Gallium
Ionization energy: 6.00 eV

Germanium
Ionization energy: 7.90 eV

Arsenic
Ionization energy: 9.79 eV

Selenium
Ionization energy: 9.75 eV

Bromine
Ionization energy: 11.81 eV

Krypton
Ionization energy: 14.00 eV